TmMgGa [P-62m] | r2SCAN | V_zz at the Mg nucleus 0.32 ×10²¹ V/m² | asymmetry parameter η of the Mg EFG tensor 0.90 | absolute value of eQV_zz/h at the magnesium nucleus 1.54 MHz | highest-frequency Mg NQR line 0.414 MHz
SnTa4C2P [No. 187] | PBEsol (remark: without LO-TO splitting) | maximum zone-center phonon frequency (no LO-TO splitting) 664 cm⁻¹
TaNiSr2O6 [No. 225] | r²SCAN+U | saturation magnetic polarisation J_s 0.096 T | spin polarization at E_F 100 %
InCu5Ca [No. 166] | r2SCAN | DOS at E_F 0.38 per eV per atom
KSbTe2 [No. 160] | r2SCAN | ΔH_f -0.6 eV atom⁻¹
bismuth diselenide [No. 12], at 300 K | r²SCAN+rVV10 | ω at 50% κ_ph accumulation 26 cm⁻¹ | ω at 90% κ_ph accumulation 71 cm⁻¹
GdSbO4 [I41/a] | r2SCAN (remark: without LO-TO splitting) | maximum zone-center phonon frequency (no LO-TO splitting) 733 cm⁻¹
CrTiVSe4 [Cm] | r2SCAN | B/G 1.40 | speed of longitudinal sound waves 4.78 km s⁻¹ | transverse acoustic velocity 2.89 km s⁻¹ | Debye-averaged speed of sound 3.20 km s⁻¹ | Debye temperature 351 K | minimum phonon thermal conductivity 0.80 W/mK
Co6Zr2C(111) [No. 225] | r2SCAN | γ_surf 2.3 J/m2
sodium metaniobate [No. 227], compare: structure | PBEsol | GGA-PBEsol atomic volume 14.04 Å3/atom | PBEsol formation enthalpy ΔH_f at 0 K -2.451 eV atom⁻¹ [experiment: NaNbO3 (Pbcm): volume 11.92 Å³/atom (diffraction); NaNbO3 (rhombic, Pbcm): formation enthalpy -1325 kJ/mol, or -2.747 eV/atom (298 K)]
zircon-type ytterbium orthoarsenate | r2SCAN | conduction-band density-of-states effective mass 36 m_0 | effective density of states in the conduction band at 300 K 5.5e+21 cm^-3 | separation between the lowest conduction band and the next one of the same spin 0.00 eV | hole effective mass 14 m_0 | DOS effective mass m*_DOS (holes) 13 m_0 | effective valence band density of states (300 K) 1.2e+21 cm^-3
PtRhIr2Ca4N4 [No. 69] | BLYP | N(E) within ~0.4 eV of E_F 0.356 states/eV per atom
Ti13K12Te26 [No. 148] | PBEsol (remark: the magnetic order is undecided) | maximum local magnetic moment 0.81 μB | saturation magnetic polarisation J_s 0.09 T | spin polarization ratio at the Fermi energy (absolute value) 58 % | energy of the lowest non-ferromagnetic order relative to the ferromagnetic state 0.0 meV per magnetic atom
AlGa2La [No. 40] | r2SCAN | DOS at E_F 0.31 per eV per atom
PtPd2Ca3 [No. 123] | r2SCAN | R at λ = 450 nm 50 % | R at λ = 550 nm 68 % | R at λ = 633 nm 75 % | R at λ = 650 nm 75 %
PtPdMg4Si2 [No. 187] | r2SCAN | imaginary part of the dielectric constant due to interband transitions at 3 eV 13 | imaginary part of the dielectric constant due to interband transitions at 5 eV 7.3
AlSr2O4 [No. 139] | WC | softest optical mode frequency at q = 0 (negative if unstable) 129.7 cm⁻¹
film of cubic CaSe(100) on orthorhombic CsS(011) | r²SCAN+rVV10 with HSE06 band edges | valence band discontinuity ΔE_v (positive if higher in the film) -0.78 eV | conduction band discontinuity ΔE_c (positive if higher in the film) -0.63 eV
CaBi2FeO6 [R3] | r²SCAN+U | ΔH_f -1.7 eV atom⁻¹
Pd3Ag4Au2 [C2/m] | r2SCAN | resistivity × MFP, worst axis 17.9 ×10⁻¹⁶ Ω m²
Zn3Ni12Mn [No. 123] | r2SCAN | net spin moment 0.6 Bohr magnetons per atom
Rb3B12H12Br [No. 166] | r2SCAN | band center ε_4p − E_VBM of occupied Br states -0.20 eV
TlVO2(SO4)·3H2O [No. 4], n-type carriers | HSE06 with spin–orbit coupling | thermoelectric power at 300 K and a carrier density of 1e+18 cm⁻³ -738 uV/K | thermoelectric power at 300 K and a carrier density of 1e+19 cm⁻³ -540 uV/K | thermoelectric power at 300 K and a carrier density of 1e+20 cm⁻³ -342 uV/K | thermoelectric power at 300 K and a carrier density of 1e+21 cm⁻³ -150 uV/K
rock-salt europium monoselenide | PBE+D3 | m_spin(Eu) 6.75 μB [experiment: ordered moment 6.96 μB (NaCl type, for Eu, extrapolated to 0 K)]
α-quartz silicon(IV) oxide [No. 154], C_Si-Ge_Si complex | r2SCAN | association energy for (C_Si–Ge_Si)^{0} from C_Si^{0} + Ge_Si^{0} (isolated defects minus complex) 0.20 eV
Ga0.4375In0.5625P/Ga0.25Al0.75As on a (001) GaAs substrate | HSE06 with spin–orbit coupling | conduction band discontinuity ΔE_c (positive if higher in the second layer) 0.156 eV | valence band discontinuity ΔE_v (positive if higher in the first layer) -0.030 eV | theoretical E_g(first layer) 1.835 eV | theoretical E_g(second layer) 1.961 eV
Hf3In [Pm-3m] | r2SCAN | Eliashberg coupling constant λ 0.38 | percentage of the electron-phonon coupling constant λ from the three lowest branches 37 % | superconducting critical temperature T_c 0.15 K | superconducting critical temperature T_c (anisotropic calculation) 0.18 K | McMillan T_c 0.17 K | Allen–Dynes T_c 0.17 K
Ta4Rh3 [P6/mmm] | r2SCAN | σ_abs/V for a small spherical nanoparticle in water at λ = 400–700 nm 9.4 μm²/μm³ | σ_abs/V for a small spherical nanoparticle in water at λ = 700–1350 nm 3.3 μm²/μm³
half-Heusler CoZrAs, +1.2% biaxial strain in the (001) plane | r2SCAN (remark: without LO-TO splitting) | maximum zone-center phonon frequency (no LO-TO splitting) 251 cm⁻¹
Pb2O3 [P21/c] | r2SCAN | average volume per atom 16 Å3/atom [experiment: volume 15.28 Å³/atom (diffraction)]
amorphous O-Ge (33.3 at.% Ge, balance O), point defect N_i, mean over sites, Fermi level at the valence band's top, against N2 molecules | r2SCAN (remark: the same calculation in HSE06 failed its lab check; a learned potential made the glass) | formation energy in charge state +1 1.82 eV | formation energy in charge state 0 3.31 eV | formation energy in charge state -1 6.24 eV | formation energy in charge state -2 10.47 eV
Pd6ScY5 [No. 71] | r2SCAN | V_zz at the Sc nucleus -0.42 ×10²¹ V/m² | asymmetry parameter η of the Sc EFG tensor 0.65 | absolute value of eQV_zz/h at the scandium nucleus 2.21 MHz | highest-frequency Sc NQR line 0.452 MHz